Computed values

When AlGaNP [P3m1] (at 4.5 GPa) is calculated with r²SCAN, the calculated bandgap energy is 0.00 eV. We ran r2SCAN+U on Li2CaUF8 [I-4] and found that its net magnetic moment μ is 0.17 μB per atom. When Hf5Ni2Pt [Ibam] is calculated with r²SCAN, the occupation n_5d per Hf atom is 3.1, the normalized first moment of the occupied Hf 5d projected density of states about EF is -2.19 eV, the occupation n_3d per Ni atom is 8.8, the normalized first moment of the occupied Ni 3d projected density of states about EF is -2.51 eV, the occupation n_5d per Pt atom is 8.7 and the normalized first moment of the occupied Pt 5d projected density of states about EF is -4.49 eV. When Cr4Se8Ti [P-3m1] is calculated with r²SCAN, the d(log moment)/d(log volume) is 0.66 and the B is 46.8 GPa. We ran r2SCAN+U on Ca2CoO6V [P21/c] (remark: without LO-TO splitting) and found that its maximum zone-center phonon frequency (no LO-TO splitting) is 800 cm⁻¹. We ran r²SCAN on Pd2Rh7Y3 [R-3m] and found that its interband imaginary permittivity ε″ at 0.5 eV is 98, its interband imaginary permittivity ε″ at 0.75 eV is 76, its interband imaginary permittivity ε″ at 1 eV is 60, its interband imaginary permittivity ε″ at 1.25 eV is 50, its interband imaginary permittivity ε″ at 1.5 eV is 37 and its interband imaginary permittivity ε″ at 2 eV is 25. When PtS6SnTi [P3m1] is calculated with HSE06+D3(BJ), the lowest Γ-point phonon frequency excluding acoustic modes (imaginary reported as negative) is 29.85 cm⁻¹. When Ca3GdSb3 [Cc] is calculated with r2SCAN+rVV10, the Néel temperature is 3.3 K, the mean-field ordering temperature is 4.9 K, the Weiss temperature θW is -4.3 K, the spin-wave bandwidth is 0.42 meV, the highest magnon speed is 0.19 km s⁻¹ and the lowest magnon velocity is 0.15 km s⁻¹. We ran r²SCAN on FePt2Rh [Cmmm] and found that its plasma energy ħω_p is 6.48 eV, its root-mean-square Fermi velocity is 5.26 ×10⁵ m/s, its λ × ρ0 is 6.89 ×10⁻¹⁶ Ω m², its smallest intraband plasma frequency is 5.90 eV, its maximum Drude plasma frequency is 7.37 eV and its resistivity–mean free path product along the best axis is 5.18 ×10⁻¹⁶ Ω m². When zinc-blende InP [F-43m] is calculated with r2SCAN+rVV10, the direction-averaged coefficient of linear thermal expansion (CLTE) at 300 K is 4.3 10⁻⁶/K, the average linear CTE (300–1000 K) is 5.0 10⁻⁶/K, the full-QHA average linear expansion coefficient α at 300 K is 4.4 10⁻⁶/K, the average Gruneisen parameter at 300 K is 0.62, the thermal pressure coefficient γV at 300 K is 0.90 MPa/K and the ZPE-induced relative change in equilibrium volume is 0.38 % of volume. Experiment gives it a linear thermal expansion coefficient of 4.56 10⁻⁶/K and a Grüneisen parameter of 0.6 (high-temperature value, thermal expansion). We ran r2SCAN+rVV10 on AgCl2Cs2F2 [Cmce] and found that its m*_DOS (electrons) is 6.9 m0, its 300 K effective density of conduction-band states NC is 4.5e+20 cm^-3, its energy separation to the next conduction band of the same spin is 0.00 eV, its ΔE from CBM to opposite-spin CBM is 3.73 eV, its mh* is 5.5 m0 and its hole density-of-states effective mass is 7.9 m0. When SrLa2Se3 [P-3m1] is calculated with GGA-PBEsol, the cell volume per atom is 28.0 Å^3/atom. When Ni(NH3)4(SCN)2 [C2/m] is calculated with r2SCAN+rVV10, the Js is 0.097 T. We ran r2SCAN+rVV10 on GePtS [Pca21] (temperature: 300, grain: 20) and found that its r2SCAN Boltzmann-transport lattice thermal conductivity κl along the best-conducting direction at 300 K is 29.07 W/m-K, its Tr(κL)/3 of the isotopically pure material at 300 K (BTE, r2SCAN functional) is 26.76 W/m-K, its four-phonon scattering rate of heat-carrying phonons normalized to their total rate at 300 K (Boltzmann equation, r2SCAN functional) is 3.1 %, its Λ50 at 300 K (phonon BTE, r2SCAN) is 154.6 nm, its r2SCAN-BTE κl ∥ a at 300 K is 26.09 W/m-K and its lattice thermal cond. κ_latt ∥ b (T = 300 K, r2SCAN, Boltzmann eq.) is 21.95 W/m-K. We ran GGA-PBEsol on Cs3Rb5S4 [Pm] and found that its lowest Γ-point phonon frequency excluding acoustic modes (imaginary reported as negative) is 27.37 cm⁻¹, its average electronic part of the relative permittivity is 3.848 and its zero-frequency electronic refractive index (directional average) is 1.962. When F-43m GaSb(100)/Pbcn Rh2S3(100) is calculated with r2SCAN+rVV10 with HSE06 band edges, the valence-band offset (GaSb minus Rh2S3) is 0.54 eV and the conduction-band offset (GaSb minus Rh2S3) is 0.01 eV. We ran r2SCAN shifted to the HSE06 gap on O6Rh2Te [P42/mnm] and found that its n(E ⊥ c) at 589 nm is 2.60 and its nc(589 nm) is 2.90. We ran r²SCAN on Cu4O(PO4)2 [P-1] (remark: without LO-TO splitting) and found that its maximum zone-center phonon frequency (no LO-TO splitting) is 1095 cm⁻¹. When the (02-21) surface of ZrTi6Sn4 [R-3m] is calculated with r²SCAN, the H adsorption energy (r2SCAN) is -1.30 eV, the *OH adsorption energy ΔE from r2SCAN is -2.721 eV and the E_ads(H) − E_ads(OH) (r²SCAN) is 1.42 eV. We ran LDA on CuAgS [C2/m] and found that its calculated bandgap energy is 0.00 eV. In experiments on CuAgS (room-temperature orthorhombic (beta), Cmc21), the band gap is 0.9 eV (optical diffuse reflectance). When Si-La-Al-B-O glass (cation ratio Si:La:Al:B = 73:12:10:5) is calculated with r²SCAN (remark: a learned potential made the glass), the εs is 5.905. We ran r2SCAN+rVV10 on A7 elemental phosphorus [R-3m] and found that its unscreened Drude plasma frequency ħω_p is 3.48 eV, its minimum unscreened plasma energy over polarizations is 2.87 eV, its solar absorptivity of the opaque material is 38 %, its visible light transmission (VLT) through a 10 nm film is 12 %, its hyperbolic spectral bandwidth Δ(ħω) is 0.00 eV and its ⟨ε2^inter⟩ (800–2500 nm) is 42. When Ba2SrGe2 [P4/mbm] is calculated with r²SCAN, the number of interstitial electrons per formula unit is 0.17. We ran a symmetry test for piezoelectricity on baria (BaO) [P63/mmc] and found that its maximum electromechanical coupling coefficient k_t² is 0.0 %, its maximum longitudinal piezoelectric strain coefficient is 0.0 pC/N, its abs(d33) is 0.0 pC/N, its highest longitudinal piezoelectric stress constant is 0.00 C/m2, its maximum effective transverse piezoelectric coefficient e31,f is 0.00 C/m2 and its g33,max is 0.0 mV m/N.